{"formula": "Cu₃MgCoO₆", "sg": "C2", "xc": "r2SCAN", "maximum magnetic moment on an individual atom [μB]": 0.60, "μ_0M_s [T]": 0.00, "energy of the lowest non-ferromagnetic order relative to the ferromagnetic state [meV per magnetic atom]": -12}
{"formula": "Li₄CoFe₃O₈", "sg": "C2", "xc": "r2SCAN+U", "maximum magnetic moment on an individual atom [μB]": 3.71, "μ_0M_s [T]": 0.06, "energy of the lowest non-ferromagnetic order relative to the ferromagnetic state [meV per magnetic atom]": -250}
{"formula": "Sr₂Y₂Fe₄O₁₁", "sg": "Pm", "xc": "r2SCAN", "maximum magnetic moment on an individual atom [μB]": 3.70, "μ_0M_s [T]": 0.00, "energy of the lowest non-ferromagnetic order relative to the ferromagnetic state [meV per magnetic atom]": -365}
{"formula": "LaVO₃", "sg": "Imma", "xc": "r2SCAN+U", "maximum magnetic moment on an individual atom [μB]": 1.46, "energy of the lowest non-ferromagnetic order relative to the ferromagnetic state [meV per magnetic atom]": -21.9, "measured": "LaVO3 (phase not stated): ordered moment = 1.31 μB (for V, 4.2 K)"}
{"formula": "(H₃O)₂MnF₆", "sg": "P321", "xc": "r2SCAN+rVV10", "maximum magnetic moment on an individual atom [μB]": 2.43, "μ_0M_s [T]": 0.00, "energy of the lowest non-ferromagnetic order relative to the ferromagnetic state [meV per magnetic atom]": -1}
{"formula": "KFeO₂", "sg": "R-3m", "xc": "r2SCAN", "maximum magnetic moment on an individual atom [μB]": 3.92, "μ_0M_s [T]": 0.00, "energy of the lowest non-ferromagnetic order relative to the ferromagnetic state [meV per magnetic atom]": -24, "measured": "KFeO2 (Pbca): ordered moment = 3.91 μB (for Fe, neutron powder diffraction)"}
{"formula": "Np2Ni2Sn", "sg": "P4/mbm", "xc": "r2SCAN", "maximum magnetic moment on an individual atom [μB]": 3.49, "μ_0M_s [T]": 0.00, "spin polarization ratio at the Fermi energy (absolute value) [%]": 0.0}
{"formula": "BaN2", "sg": "P42/mnm", "xc": "r2SCAN+D3", "maximum magnetic moment on an individual atom [μB]": 0.13, "μ_0M_s [T]": 0.16, "spin polarization ratio at the Fermi energy (absolute value) [%]": 33, "energy of the lowest non-ferromagnetic order relative to the ferromagnetic state [meV per magnetic atom]": 11}